First-principles data

[GGA-PBE] tetragonal caesium superoxide, +1% biaxial strain in the (110) plane: computed energy gap = 0.00 eV
[HSE06 hybrid DFT] orthorhombic SrLa2Ti3O10 (space group Cmcm): computed energy gap = 3.65 eV; vs measured: SrLa2Ti3O10 (C222): band gap = 3.14 eV (powder, diffuse reflectance)
[WC] zinc-blende carborundum, +1.6% uniaxial strain along [110]: computed energy gap = 1.13 eV; vs measured: unstrained SiC (3C, F-43m): band gap = 2.23 eV (298 K, indirect)
[r2SCAN meta-GGA] tetragonal NaIr4CdSi4 (space group P4/mmm): computed energy gap = 0.00 eV
[HSE06 hybrid DFT] Ag2InAlSe4 (space group P2221): computed energy gap = 1.57 eV
[GGA-PBEsol] geikielite (magnesium metatitanate) (space group R-3): computed energy gap = 3.59 eV; vs measured: band gap = 3.7 eV (298 K)
[HSE06 hybrid DFT] NaAgNb2O6 (space group Pmc21): computed energy gap = 3.28 eV
[WC] TiMoSiGe (space group P3m1), 1 + 1 superlattice: computed energy gap = 0.00 eV
[HSE06 hybrid DFT] orthorhombic K2ZnO2 (space group Ibam): computed energy gap = 3.71 eV
[HSE06 hybrid DFT] orthorhombic Ba5In4Te4S7 (space group Imm2): computed energy gap = 2.00 eV; vs measured: band gap = 2.13 eV (optical absorption edge)
[SCC-DFTB (tight binding)] 4H hexagonal elemental silver, -4.5% biaxial strain in the (0001) plane, other dimensions held: computed energy gap = 0.00 eV; vs measured: unstrained Ag (phase not stated): band gap = 0 eV (a metal, no gap)
[HSE06 hybrid DFT] orthorhombic Cs3Ag3Bi2 (space group Cmcm): computed energy gap = 0.93 eV
[HSE06 hybrid DFT] triclinic AgPtBr5 (space group P-1): computed energy gap = 1.37 eV
[GGA-PBE] monoclinic CrTiRu2O8 (space group P2/m) (remark: doubtful): computed energy gap = 0.00 eV
[r2SCAN meta-GGA] CuGaGe2N4 (space group Pc): computed energy gap = 0.73 eV
[DD-r2SCANH with spin-orbit coupling] GaPO4 (space group C2221): computed energy gap = 9.57 eV; vs measured: GaPO4 (P3121): band gap = 7.1 eV
[GW (G0W0@PBE)] CaSiF6 (space group Fm-3m): computed energy gap = 11.66 eV
[r2SCAN meta-GGA] La17Sc15O48 (space group P-1): computed energy gap = 4.37 eV
[HSE06 hybrid DFT] IrCoSi2 (space group P21) (remark: doubtful: the step to a band edge, which was taken from another method's bands, may not hold here): computed energy gap = 0.00 eV
[GW (G0W0@PBE)] PbSnO3 (space group P4mm): computed energy gap = 2.49 eV; vs measured: PbSnO3 (Fd-3m): band gap = 2.8 eV (powder, UV-vis diffuse reflectance)
[DD-r2SCANH with spin-orbit coupling] monoclinic Li3Mg4TaO8 (space group Cm): computed energy gap = 6.06 eV
[DD-r2SCANH with spin-orbit coupling] CaAl2Te4 (space group I422): computed energy gap = 2.22 eV
[r2SCAN+D3(BJ)] trigonal ordered GaTe0.5Se0.5 (space group P3m1), +1.6% biaxial strain in the (0001) plane: computed energy gap = 0.42 eV; vs measured: GaTe0.5Se0.5 (alloy, monoclinic, C2/m): band gap = 1.8 eV (nanostructure, photoluminescence)
[MS2] orthorhombic BaPbPdO3 (space group Imm2), at 2.5 GPa: computed energy gap = 0.40 eV
[HSE06 hybrid DFT] cubic Pb2AlTaO6 (space group Fm-3m): computed energy gap = 3.76 eV
[r2SCAN meta-GGA] monoclinic Li2MgGe3 (space group P2/m): computed energy gap = 0.00 eV
[PBE0@PBE] tetragonal HfSnSi2O8 (space group I-4m2): computed energy gap = 5.14 eV
[GGA-PBEsol] rhombohedral KYS2(11-20) slab (space group R-3m), 8.1 Å film: computed energy gap = 2.48 eV; vs measured: KYS2 (R-3m): band gap = 4.01 eV (doped, band edge in photoluminescence excitation)
[GW (G0W0@PBEsol)] wurtzite aluminium nitride (space group P63mc), -2% biaxial strain in the (0001) plane: computed energy gap = 6.22 eV; vs measured: unstrained AlN (P63mc): band gap = 6.1 eV (direct)
[GGA-PBEsol] rock-salt NaCl (space group Fm-3m), at 4 GPa: computed energy gap = 5.50 eV; vs measured: NaCl (Fm-3m) at ambient pressure: band gap = 8.5 eV
[HSE06 hybrid DFT] rhombohedral ordered Rb0.5Na0.5NbO3 (space group R3m): computed energy gap = 3.83 eV
[an optimally tuned hybrid with spin-orbit coupling] orthorhombic cadmium silicon diphosphide (space group Pca21): computed energy gap = 2.30 eV; vs measured: CdSiP2 (chalcopyrite, I-42d): band gap = 2.2 eV (0 K)